DFT results

formula; space group; case; method; remark; result; lab value
YNiSb2 (yttrium nickel antimonide); P4/nmm, No. 129; -; r2SCAN; -; formation energy -0.75 eV per atom; -
B1 scandium(III) nitride; -; -; PBEsol; -; "lattice constant a 4.473 Å; density 4.377 g/cm³; mean distance to the nearest neighbour 2.236 Å"; a = 4.44 Å (diffraction), density = 4.21 g/cm³ (cubic, theoretical (fully dense) density)
zinc blende gallium(III) antimonide; -; -; PBE; doubtful; Poisson's ratio (Hill average) 0.237; Poisson's ratio = 0.3 (sphalerite)
Tl2VBr2Cl4; Fmmm, No. 69; -; r²SCAN+rVV10; -; formation energy -1.28 eV per atom; -
Mo2Mn3Si (molybdenum manganese silicide); P63/mmc, No. 194; double counting: fixed, kelvin: 600; PBEsol+DMFT at 600 K with a fixed double counting; -; magnetic ions' share of the states at the poorer edge of the gap by DMFT, taken as 0 if there is no gap or a wide band sets it 0.0 %; -
Pt; Fm-3m; at 10 GPa; EAM (force field); -; volume 14.6 Å³ per atom; Pt (Fm-3m) at ambient pressure: volume = 15.09 Å³/atom (diffraction)
Na4Li2Te5; Imm2; -; r2SCAN; -; magnetic moment 0.00 μB per atom; -
Ba2SbBSe5; Cm, No. 8; -; r²SCAN+rVV10; -; volume 30.9 Å³ per atom; -